N12 predicts that CoSnSi (F-43m) (on the lattice of CoAlSi) has a calculated band gap of 0.00 eV.
DFT-HSE06 predicts that CaNiF5 (No. 14) has a calculated band gap of 3.51 eV.
DFT-r2SCAN predicts that MnNb3O6 (C2/m) has a calculated band gap of 0.12 eV.
HSEsol gives the (110) surface of Ir3Ni (Pmmm) (6.5 Å film) a calculated band gap of 0.00 eV.
DFT-HSE06 gives LiBrF4 (No. 82) a calculated band gap of 5.25 eV.
DFT-HSE06 gives K3USi2O8 (No. 164) a calculated band gap of 4.00 eV.
DFT-r2SCAN gives YZn3P3 (No. 194) a calculated band gap of 0.44 eV.
DFT-HSE06 predicts that Y24Al7RhO48 (No. 1) has a calculated band gap of 2.36 eV.
DD-RSH-CAM predicts that TlMgSbBr6 (P312) has a calculated band gap of 4.15 eV.
DFT-PBEsol predicts that YCuO3 (No. 167) (+1.6% equibiaxial strain in (0001), other strain components zero) has a calculated band gap of 0.00 eV.
r2SCAN+rVV10 predicts that K3ReS4 (No. 36) has a calculated band gap of 0.99 eV.
DD-r2SCANH predicts that RbErTe2 (No. 166) (remark: 4f levels left out) has a calculated band gap of 2.46 eV.
DFT-HSE06 predicts that YRhZn4 (No. 216) has a calculated band gap of 0.47 eV.
DFT-HSE06 gives a randomly substituted solid solution of CuxAg1−xGaSe2 (x = 0.75) (No. 122) a calculated band gap of 1.31 eV.
DFT-HSE06 predicts that Y2HfO5 (No. 63) has a calculated band gap of 5.81 eV.
DFT-r2SCAN predicts that Fe2Pd3Pt (Cmmm) has a calculated band gap of 0.00 eV.
r2SCAN+rVV10 predicts that MoGaAl (No. 63) has a calculated band gap of 0.00 eV.
DFT (LDA) gives Ni2AuCd (No. 123) (uniaxially strained by -0.5% along [100]) a calculated band gap of 0.00 eV.
r2SCAN+SOC gives a TaNbMoP3(010) slab (No. 8) (4.9 Å thick film) a calculated band gap of 0.00 eV.
G0W0 from r2SCAN predicts that KSbSe2 (No. 2) (structure from r2SCAN with the rVV10 vdW correction) has a calculated band gap of 2.46 eV.
M05-2X predicts that BaNiZnF6 (No. 149) has a calculated band gap of 10.82 eV.
r2SCAN+rVV10 gives Ta3SIBr6 (No. 156) a calculated band gap of 1.00 eV.
r2SCAN+rVV10 predicts that Na2LaBiS4 (No. 10) has a calculated band gap of 2.19 eV.
HSE12 predicts that Cs2KI3 (No. 164) has a calculated band gap of 5.12 eV.
DFT-HSE06 predicts that Al3BN2P2 (No. 156) has a calculated band gap of 0.00 eV.
In experiments on Cu3NbSe4 (P-43m), the band gap is 2.14 eV (powder, optical absorption). DFT-HSE06 predicts that sulvanite copper niobium selenide has a calculated band gap of 2.26 eV.
DFT-r2SCAN gives YMgRhAu (No. 216) a calculated band gap of 0.00 eV.
r2SCAN+D3(BJ) predicts that Ga3TeSe2 (No. 12) has a calculated band gap of 1.51 eV.
DFT-HSE06 predicts that a randomly substituted solid solution of Ti(O1−xSex)2 (x = 0.031) (No. 61) has a calculated band gap of 2.12 eV.
DFT-HSE06 predicts that Gd2HfN2S2 (I4/mmm) has a calculated band gap of 1.56 eV.
DFT-HSE06 gives Zn2GeS4 (No. 121) a calculated band gap of 3.60 eV.
DFT-HSE06 predicts that a LaRhNiP2(100) slab (No. 129) (8.1 Å thick film) has a calculated band gap of 0.00 eV.